DFT results

Calculations on C₁₄H₁₁CdClN₄S (P1̄) with r2SCAN+rVV10 yield a bulk modulus of 14 GPa.
Calculations on MoGa₂O₆ (Pbcn) with r2SCAN+rVV10 yield a bulk modulus of 215 GPa.
Calculations on AgZnScF6 (P-31c) with r2SCAN yield a bulk modulus of 51 GPa.
Calculations on Be₃Hg₂SSe₄ (R3m) with PET-MAD-S 1.6 (machine-learned potential) yield a bulk modulus of 61 GPa.
Calculations on Al₃MnMg₂ (Cmcm) with r2SCAN yield a bulk modulus of 71 GPa.
With PET-OMAD-S (machine-learned potential), we obtain for Pd₃ZrSc₂ (P4/mmm) a bulk modulus of 118 GPa.
With LAK, we obtain for hcp holmium (P6₃/mmc) a bulk modulus of 46 GPa. In experiments on Ho (P63/mmc), the bulk modulus is 39.7 GPa (298 K, isothermal).
With r2SCAN, we obtain for Ga₃RhCa₃ (C2/m) a bulk modulus of 51 GPa.
Calculations on Al₃IrLa₂ (P6₃/mmc) with r2SCAN yield a bulk modulus of 80 GPa.
With r2SCAN, we obtain for D019 GaMn₃ a bulk modulus of 85 GPa.
Calculations on In₂B₃P₄As (R3m) with PET-MAD-S 1.6 (machine-learned potential) yield a bulk modulus of 94 GPa.
With PBEsol, we obtain for ZrSe (P6̄2m) a bulk modulus of 108 GPa.
Calculations on TiB₂ (titanium diboride) (P6/mmm) (using the CrB₂ cell parameters) with PET-OMat-S (machine-learned potential) yield a bulk modulus of 394 GPa. In experiments on unstrained TiB2 (P6/mmm), the bulk modulus is 244 GPa.
Calculations on Zn₃Pd₂Mg₂ (C2/m) with r2SCAN yield a bulk modulus of 81 GPa.
Calculations on Na₅Sb (Pmmn) with r2SCAN yield a bulk modulus of 12 GPa.
Calculations on ordered NaMgSb₀.₅P₀.₅ (P4mm) (1/1 superlattice) with PBEsol yield a bulk modulus of 34 GPa.
With PBE0+SOC, we obtain for Ca₂SiO₄ (dicalcium silicate) (Fddd) a bulk modulus of 105 GPa. In the lab, Ca2SiO4 (P21/c) shows a bulk modulus of 103 GPa (powder).
With SevenNet-0 (machine-learned potential), we obtain for ordered MgMnSi₀.₂₅Ge₀.₇₅ (I4mm) a bulk modulus of 53 GPa.
Calculations on Mg3Se2S (I-4m2) with r2SCAN+rVV10 yield a bulk modulus of 54 GPa.
With PBEsol, we obtain for Ru₂MnTiSi₂ (P3̄m1) a bulk modulus of 259 GPa.
With r2SCAN, we obtain for Y₆As₃PS₂ (C2/m) a bulk modulus of 88 GPa.
With PET-OMat-S (machine-learned potential), we obtain for CoFeMn (Cmme) (2/2 superlattice) a bulk modulus of 133 GPa.
With r2SCAN+rVV10, we obtain for Mo₁₁Hf₆PtO₄₈ (Cm) a bulk modulus of 38 GPa.
Calculations on AcLaO₂Te (P3m1) with r2SCAN+rVV10 yield a bulk modulus of 85 GPa.
Calculations on Cu2Mn3O8 (C2/m) with r2SCAN yield a bulk modulus of 161 GPa.
Calculations on Pd3S8 (R-3) with r2SCAN+rVV10 yield a bulk modulus of 81 GPa.
Calculations on MoTaHf (Imma) with r2SCAN yield a bulk modulus of 185 GPa.
With r2SCAN, we obtain for Ti2MnNiPt2Al2 (P-4m2) a bulk modulus of 201 GPa.
With r2SCAN, we obtain for AuAg₂Ba (R3m) a bulk modulus of 48 GPa.
With r2SCAN, we obtain for FeAsS (iron arsenic sulfide) (P2₁/c) (1.5 GPa) a bulk modulus of 161 GPa. Experiment gives FeAsS (P21/c) a bulk modulus of 123 GPa (powder, synchrotron X-ray diffraction in a diamond anvil cell to 28.2 GPa).
With r2SCAN, we obtain for beta-cadmium diphosphide (P4₃2₁2) a bulk modulus of 62 GPa.
With r2SCAN+U, we obtain for Sr3NiIrO6 (R-3c) a bulk modulus of 120 GPa.